Simulation summary

Y₂Ga₂Te in R-3m, rhombohedral by r²SCAN => dimensionless electron–phonon coupling (EPC) strength λ 0.12, relative contribution of the three lowest phonon branches to λ 16 %, superconducting critical temperature T_c 0.00 K, anisotropic T_c 0.00 K, Sommerfeld constant γ including the electron-phonon factor (1 + λ) 2.0 mJ/(K² mol of formula units), N_↑(E_F) + N_↓(E_F) 0.15 per eV per atom
D03 TaW₃ by r²SCAN => dimensionless electron–phonon coupling (EPC) strength λ 0.20, relative contribution of the three lowest phonon branches to λ 30 %, superconducting critical temperature T_c 0.00 K, anisotropic T_c 0.00 K, Sommerfeld constant γ including the electron-phonon factor (1 + λ) 4.4 mJ/(K² mol of formula units), N_↑(E_F) + N_↓(E_F) 0.39 per eV per atom
CaAu₂ in Imma, orthorhombic by r²SCAN => dimensionless electron–phonon coupling (EPC) strength λ 0.33, relative contribution of the three lowest phonon branches to λ 40 %, superconducting critical temperature T_c 0.00 K, anisotropic T_c 0.00 K, Sommerfeld constant γ including the electron-phonon factor (1 + λ) 2.9 mJ/(K² mol of formula units), N_↑(E_F) + N_↓(E_F) 0.31 per eV per atom
BaZn3 in Pmmn by r²SCAN => dimensionless electron–phonon coupling (EPC) strength λ 0.74, relative contribution of the three lowest phonon branches to λ 30 %, superconducting critical temperature T_c 2.8 K, anisotropic T_c 3.0 K, superconducting transition temperature from the McMillan formula 3.1 K, superconducting transition temperature from the Allen–Dynes formula 3.2 K
Hf₃Te₂ in I4/mmm, tetragonal by PBEsol+SOC => dimensionless electron–phonon coupling (EPC) strength λ 0.38, relative contribution of the three lowest phonon branches to λ 64 %, superconducting critical temperature T_c 0.11 K, anisotropic T_c 0.13 K, superconducting transition temperature from the McMillan formula 0.12 K, superconducting transition temperature from the Allen–Dynes formula 0.13 K
HfRh₃Zn₂ in P-3m1, trigonal by PBEsol+SOC => dimensionless electron–phonon coupling (EPC) strength λ 0.13, relative contribution of the three lowest phonon branches to λ 30 %, superconducting critical temperature T_c 0.00 K, anisotropic T_c 0.00 K, Sommerfeld constant γ including the electron-phonon factor (1 + λ) 4.9 mJ/(K² mol of formula units), N_↑(E_F) + N_↓(E_F) 0.30 per eV per atom
W₂CoB₂ in Immm, orthorhombic by PBEsol+SOC => dimensionless electron–phonon coupling (EPC) strength λ 0.31, relative contribution of the three lowest phonon branches to λ 23 %, superconducting critical temperature T_c 0.00 K, anisotropic T_c 0.10 K, Sommerfeld constant γ including the electron-phonon factor (1 + λ) 8.0 mJ/(K² mol of formula units), N_↑(E_F) + N_↓(E_F) 0.52 per eV per atom
SrMg2Pt in Cmcm by r²SCAN => dimensionless electron–phonon coupling (EPC) strength λ 0.38, relative contribution of the three lowest phonon branches to λ 31 %, superconducting critical temperature T_c 0.12 K, anisotropic T_c 0.21 K, superconducting transition temperature from the McMillan formula 0.15 K, superconducting transition temperature from the Allen–Dynes formula 0.16 K
Co₃Ir in Pmm2, orthorhombic by PBEsol => spin-resolved e-ph coupling parameter λ (minority spin) 0.42, transport EPC parameter in the minority spin channel 0.45
Y3GaN in Pm-3m by r²SCAN => dimensionless electron–phonon coupling (EPC) strength λ 0.24, relative contribution of the three lowest phonon branches to λ 20 %, superconducting critical temperature T_c 0.00 K, anisotropic T_c 0.00 K, Sommerfeld constant γ including the electron-phonon factor (1 + λ) 5.4 mJ/(K² mol of formula units), N_↑(E_F) + N_↓(E_F) 0.37 per eV per atom
Pt₂CuIn in P4/mmm, tetragonal by r²SCAN => dimensionless electron–phonon coupling (EPC) strength λ 0.16, relative contribution of the three lowest phonon branches to λ 48 %, superconducting critical temperature T_c 0.00 K, anisotropic T_c 0.00 K, Sommerfeld constant γ including the electron-phonon factor (1 + λ) 2.8 mJ/(K² mol of formula units), N_↑(E_F) + N_↓(E_F) 0.25 per eV per atom
La₃Rh₂In₃ in C2/m, monoclinic by r²SCAN => dimensionless electron–phonon coupling (EPC) strength λ 0.46, relative contribution of the three lowest phonon branches to λ 24 %, superconducting critical temperature T_c 0.46 K, anisotropic T_c 0.48 K, superconducting transition temperature from the McMillan formula 0.53 K, superconducting transition temperature from the Allen–Dynes formula 0.54 K
TmCuAs₂ in P4/nmm, tetragonal by r²SCAN => dimensionless electron–phonon coupling (EPC) strength λ 0.45, relative contribution of the three lowest phonon branches to λ 22 %, superconducting transition temperature neglecting 4f magnetic moments 0.48 K, superconducting critical temperature T_c in anisotropic theory with 4f magnetism ignored 4.7 K, McMillan T_c neglecting 4f magnetic moments 0.55 K, Allen–Dynes T_c neglecting 4f magnetic moments 0.56 K
CaBe2Ge2-type SmNi₂As₂ by r²SCAN => dimensionless electron–phonon coupling (EPC) strength λ 0.48, relative contribution of the three lowest phonon branches to λ 45 %, superconducting transition temperature neglecting 4f magnetic moments 0.62 K, superconducting critical temperature T_c in anisotropic theory with 4f magnetism ignored 1.4 K, McMillan T_c neglecting 4f magnetic moments 0.72 K, Allen–Dynes T_c neglecting 4f magnetic moments 0.73 K
TiPt₅Ga in P4/mmm, tetragonal by r²SCAN => dimensionless electron–phonon coupling (EPC) strength λ 0.20, relative contribution of the three lowest phonon branches to λ 29 %, superconducting critical temperature T_c 0.00 K, anisotropic T_c 0.00 K, Sommerfeld constant γ including the electron-phonon factor (1 + λ) 7.1 mJ/(K² mol of formula units), N_↑(E_F) + N_↓(E_F) 0.36 per eV per atom
neodymium diantimonide (NdSb₂) in Cmce, orthorhombic by r²SCAN => dimensionless electron–phonon coupling (EPC) strength λ 0.34, relative contribution of the three lowest phonon branches to λ 11 %, superconducting transition temperature neglecting 4f magnetic moments 0.00 K, superconducting critical temperature T_c in anisotropic theory with 4f magnetism ignored 0.55 K, Sommerfeld constant γ including the electron-phonon factor (1 + λ) 2.6 mJ/(K² mol of formula units), N_↑(E_F) + N_↓(E_F) 0.28 per eV per atom
NiPtSi2 in P21/m by r²SCAN => dimensionless electron–phonon coupling (EPC) strength λ 0.43, relative contribution of the three lowest phonon branches to λ 20 %, superconducting critical temperature T_c 0.54 K, anisotropic T_c 0.63 K, superconducting transition temperature from the McMillan formula 0.65 K, superconducting transition temperature from the Allen–Dynes formula 0.66 K
D022 TaNi₃ by PBEsol+SOC => dimensionless electron–phonon coupling (EPC) strength λ 0.16, relative contribution of the three lowest phonon branches to λ 37 %, superconducting critical temperature T_c 0.00 K, anisotropic T_c 0.00 K, Sommerfeld constant γ including the electron-phonon factor (1 + λ) 4.2 mJ/(K² mol of formula units), N_↑(E_F) + N_↓(E_F) 0.38 per eV per atom
BaRhIn₂ in Cmcm, orthorhombic by r²SCAN => dimensionless electron–phonon coupling (EPC) strength λ 0.38, relative contribution of the three lowest phonon branches to λ 26 %, superconducting critical temperature T_c 0.11 K, anisotropic T_c 0.14 K, superconducting transition temperature from the McMillan formula 0.13 K, superconducting transition temperature from the Allen–Dynes formula 0.13 K
beta-tungsten monoboride by PBEsol+SOC => dimensionless electron–phonon coupling (EPC) strength λ 0.68, relative contribution of the three lowest phonon branches to λ 43 %, superconducting critical temperature T_c 5.9 K, anisotropic T_c 6.2 K, superconducting transition temperature from the McMillan formula 6.7 K, superconducting transition temperature from the Allen–Dynes formula 6.9 K; vs lab value: superconducting temperature 2.8 K (by magnetic measurements)
Y₃Ag₂Al₉ in Immm, orthorhombic by r²SCAN => dimensionless electron–phonon coupling (EPC) strength λ 0.26, relative contribution of the three lowest phonon branches to λ 21 %, superconducting critical temperature T_c 0.00 K, anisotropic T_c 0.00 K, Sommerfeld constant γ including the electron-phonon factor (1 + λ) 11 mJ/(K² mol of formula units), N_↑(E_F) + N_↓(E_F) 0.28 per eV per atom